Zn2GaSbN4 [Pna21] by DD-r2SCANH with spin-orbit coupling => DD-r2SCANH minimum direct gap minus fundamental gap 0.00 eV
Pd2AuBi2 [P4/mbm] by r2SCAN => orbital-resolved DOS at E_F for Pd 4d (eV⁻¹ per Pd atom) 0.21, orbital-resolved DOS at E_F for Au 5d (eV⁻¹ per Au atom) 0.046, orbital-resolved DOS at E_F for Bi 6s (eV⁻¹ per Bi atom) 0.043, orbital-resolved DOS at E_F for Bi 6p (eV⁻¹ per Bi atom) 0.43
Mg2NiIn2 [I41/amd] by r2SCAN => reflectance at a wavelength of 450 nm 67 %, reflectance at a wavelength of 550 nm 67 %, reflectance at a wavelength of 633 nm 68 %, reflectance at a wavelength of 650 nm 68 %
Y2CoSn3 [Cm] by N12 => mean atomic volume 22.2 Å^3/atom
HCl [Cmc21] by r2SCAN+rVV10 => mean atomic volume 18.0 Å^3/atom; vs measured: volume = 19.77 Å³/atom (diffraction)
cubic HoAs(100) grown on orthorhombic YCuS2(100) by r2SCAN+rVV10 (remark: this method failed a lab check: work of separation) => work of separation per unit area 0.872 J m-2
ScMg3Pd2 [Fd-3m] by r2SCAN => reflectance at a wavelength of 450 nm 58 %, reflectance at a wavelength of 550 nm 62 %, reflectance at a wavelength of 633 nm 61 %, reflectance at a wavelength of 650 nm 61 %
Nb3GaSi(110) slab [Cmmm] by r2SCAN => E_vac − E_F 4.00 eV
Rb3AgO3 [P-1] by r2SCAN => splitting of the top two valence bands 0.00 eV
Nb2CrMn5B2 [P4/mbm] by r2SCAN => mean atomic volume 11.8 Å^3/atom
Sr2Ca2Bi2Se [I4/mmm] by HSE06+SOC => Seebeck coefficient S (undoped, DOS scattering, 600 K) -406 uV/K, Seebeck coefficient S (undoped, DOS scattering, 900 K) -273 uV/K
In2Bi2Se5 [P-3m1], -3% biaxial strain in the (0001) plane by rVV10 => theoretical band-gap energy 0.00 eV
WMo2Cr [P4mm] by PBEsol => softest optical mode frequency at q = 0 (negative if unstable) 123.1 cm^-1
bixbyite In2O3 [Ia-3], Zn on In's site next to a vacancy of In by HSE06 (remark: the host may rearrange around Zn_In–v_In(+2); shallow levels aren't counted) => highest stable q 2 e
InAl3P4 [P-43m], P on Al's site by r2SCAN with HSE06 band edges => no. of unpaired electrons for defect charge +2 0.00, no. of unpaired electrons for defect charge +1 1, no. of unpaired electrons for defect charge 0 0.00, no. of unpaired electrons for defect charge -1 1
Sr2PdCu3Sn4 [P-4m2] by r2SCAN => ε_2^inter(3 eV) 9.1, ε_2^inter(5 eV) 6.1
alpha-Ga4GeO8 [C2/m], (010) surface, ending in Ga4GeO8 over Ga4GeO8, from the bulk band edges by HSE06 => surface EA 3.86 eV
ScTe2 [P-3m1] by G0W0@r2SCAN => inelastic lifetime τ of 2 eV electrons in the G0W0 approximation 14.7 fs, G₀W₀ IMFP for 2 eV electrons 4.9 nm, G₀W₀ IMFP for 5 eV electrons 1.0 nm, inelastic lifetime τ of 2 eV holes in the G0W0 approximation 1.1 fs, hole IMFP at 2 eV (G0W0) 0.6 nm
NaErO2 [C2/c], Na_Er center, site 4e at 0 0.31 0.25, in the growth that favours it most by r2SCAN with HSE06 band edges (remark: further charges may be stable) => defect formation energy at the valence band maximum (q = -1) 2.76 eV, defect formation energy at the valence band maximum (q = -2) 4.37 eV
Ca2MgO2Br2 [I4/mmm] by r2SCAN+rVV10 shifted to the HSE06 gap => n(0) 1.85, high-frequency dielectric constant 3.41, n(589 nm) 1.88, optical birefringence (λ → ∞) 0.027, birefringence (λ = 589 nm) 0.030, Abbe value 41
Cs2AgNbS4 [Fddd] by HSE06 => theoretical min. direct gap 2.97 eV, theoretical SOC-corrected band gap 2.79 eV
Y3Ir2PdIn2Sn(010) slab [Amm2], top layer YPdSn, then In and, on the other side, top layer In, then Ir by r2SCAN => mean surface energy γ 1.30 J m-2, mean surface stress (f_xx + f_yy)/2 (tension positive) 1.2 N/m
Y5P4Se [Immm] by r2SCAN => principal component of the electric field gradient at the selenium site -2.85 ×10²¹ V/m², η_Q(Se) 0.11
Sr3Ga2P4(110) slab [C2/c], top layer Sr, then P, from the bulk band edges by HSE06 => surface ionization energy 3.29 eV
NaAcTi2O6 [Imm2] by r2SCAN => c-axis hole effective mass 2.1 m₀, m*_h,a 2.1 m₀, hole effective mass along the b axis 2.9 m₀
Pd2AgTe [Fm-3m] by r2SCAN => shortest Pd–Ag bond length 2.84 Å, shortest Pd–Te bond length 2.84 Å
LaSc4P4As [Imm2] by PBEsol => theoretical band-gap energy 0.00 eV
La4SbNSe2 [Cmcm], Mössbauer hyperfine parameters of 121Sb by r2SCAN+rVV10 => isomer shift (IS) at the Sb site relative to InSb 1.13 mm/s, Mössbauer quadrupole coupling of antimony -7.88 mm/s, principal component of the electric field gradient at the antimony site 18.0 ×10²¹ V/m², η_Q(Sb) 0.19
RbIrSi [P4/nmm] by optB86b-vdW => mean atomic volume 25.0 Å^3/atom
Ba3Al2MoO9 [P-3m1], at 4 GPa by B3LYP+SOC => theoretical band-gap energy 3.46 eV
VO(121) slab [Pmmn] by r2SCAN+U => surface energy γ 1.98 J m-2
C13H7CdNO5 [P-1] by r2SCAN+rVV10 => interlayer distance in the bulk crystal 6.27 Å, d_min (interlayer, atom to atom) 2.14 Å